Computed values

formula	space group	system	functional	remark	result	measured
Tc2OsC	P63/mmc	-	r²SCAN	-	net moment 0.00 μB per atom	-
beta-cristobalite SiO2	No. 122	-	GGA-PBEsol	-	lowest optical phonon at the zone centre (negative if imaginary) 123.6 cm⁻¹	-
zinc-blende SiGe	No. 216	-	DFT-LDA	-	calculated band gap 0.55 eV	Si0.5Ge0.5 (alloy, amorphous): optical gap = 1.43 eV (film, hydrogenated a-Si,Ge:H, about 50 at.% Ge, magnetron sputtered, Tauc plot)
Hf6CoBi2	P-62m	-	PET-OMAD, quasi-harmonic to first order (on a structure that the potential relaxed and DFT didn't)	-	mean linear thermal expansion at 300 K by a learned potential 4.5 10⁻⁶/K; thermal expansion along a at 300 K by a learned potential -9.7 10⁻⁶/K; thermal expansion along b at 300 K by a learned potential -9.7 10⁻⁶/K; thermal expansion along c at 300 K by a learned potential 32.9 10⁻⁶/K	-
Ca2Pt4Zn3Al3	No. 191	-	r2SCAN+rVV10	-	density 9.06 g/cm³; energy above competing phases 61 meV/atom; cohesive energy 4.57 eV/atom; states at Fermi level 0.44 per eV per atom	-
AgInNF	No. 156	-	PBE+D3(BJ)	-	density of states within about 0.2 eV of the Fermi level 0.474 states/eV per atom; mean Fermi velocity 3.644 10⁵ m/s	-
InGa2P2As	No. 156	-	HSE	-	calculated band gap 1.08 eV	-
B20 CoSi	No. 198	under 1.5 GPa	GGA-PBEsol	-	calculated band gap 0.00 eV	-
Li3Ru6Zn2P6	No. 107	-	r²SCAN	-	net moment 0.00 μB per atom	-
Li4NiWO6	No. 5	-	r²SCAN	-	volume 8.9 Å³ per atom	-
Pb2ZrHfO6	No. 8	-	GGA-PBE	-	lowest optical phonon at the zone centre (negative if imaginary) 30.42 cm⁻¹; mean electronic relative permittivity 5.820; long-wavelength refractive index (mean over directions) 2.412	-
Ag	-	-	GGA-PBEsol	-	bulk modulus 118 GPa	bulk modulus = 101 GPa (fcc, 298 K)
wurtzite CdS	P63mc	-	PET-OMat-S (machine-learned potential)	without LO-TO splitting	top optical phonon 281 cm⁻¹	CdS (F-43m): highest zone-centre phonon = 246 cm⁻¹ (film, 4.1 nm, 100 K, in situ resonant Raman)
BiCl3	No. 63	-	optB86b-vdW	-	volume 25.2 Å³ per atom	BiCl3 (Pna21): volume = 27.58 Å³/atom (diffraction)
NdTc2Si2	No. 139	-	r²SCAN	4f levels left out	calculated band gap 0.00 eV	-
NaHfSe2	No. 164	-	DFT-LDA	-	density 7.12 g/cm³; states at Fermi level 0.40 per eV per atom	-
NaYSi2N4	No. 82	-	r²SCAN	-	net moment 0.00 μB per atom	-
chalcopyrite CuBS2	-	-	HSE	-	energy of formation -0.46 eV per atom	-
Hf3ZrO4Se4	R3	-	r²SCAN	-	calculated Kane energy of the transition across the least direct gap 0.12 eV	-
FeSi-type RhGe	-	-	r²SCAN	-	energy of formation -0.49 eV per atom	RhGe (Pnma): formation enthalpy = -110 kJ/mol, or -0.59 eV per atom (by direct synthesis calorimetry)
SiBr2Cl4	No. 5	-	r2SCAN+rVV10	-	calculated band gap 1.22 eV	-
RhPdGa	No. 62	-	r²SCAN	-	net moment 0.00 μB per atom	-
Hf3Zr2S10	C2/m	sheet, 1 layer	MACE-MPA-0+D3(BJ) (machine-learned potential)	-	cleavage energy 0.41 J/m²	-
TiMo3	P4/mmm	-	r²SCAN	-	resistivity times mean free path, ρλ (mean over directions) 7.101 10⁻¹⁶ Ω m²; resistivity times mean free path, ρλ (in the basal plane) 6.562 10⁻¹⁶ Ω m²; resistivity times mean free path, ρλ (along c) 8.499 10⁻¹⁶ Ω m²; Poisson's ratio (Hill average) 0.321; longitudinal speed of sound in a polycrystal 6.203 km/s; transverse speed of sound in a polycrystal 3.183 km/s	-
K2VAsO5	No. 28	-	GW (G0W0 from HSE06)	-	calculated band gap 3.49 eV	-
Li2EuO2	No. 164	-	r²SCAN	the magnetic order is undecided	net moment 1.40 μB per atom	-
Y3Pd8Sb4	No. 225	-	r²SCAN	-	density 9.27 g/cm³; energy above competing phases 19 meV/atom; cohesive energy 4.57 eV/atom; states at Fermi level 0.56 per eV per atom	-
LaAl2	No. 227	using the CaAl2 cell parameters	optB88-vdW	-	density of states within about 0.2 eV of the Fermi level 0.628 states/eV per atom	-
A15 V3Ir	-	-	DFT-LDA	-	lowest optical phonon at the zone centre (negative if imaginary) 135.2 cm⁻¹	-
NbTaMo2	No. 65	-	revTPSS	-	calculated band gap 0.00 eV	-
Co2HfSi2	I4/mmm	As substituting for Si, 1 in 10	PET-OMat-S (machine-learned potential)	-	substitution energy 0.73 eV	-
Ba2BiNbO6	No. 148	-	HSE	-	volume 15.7 Å³ per atom	-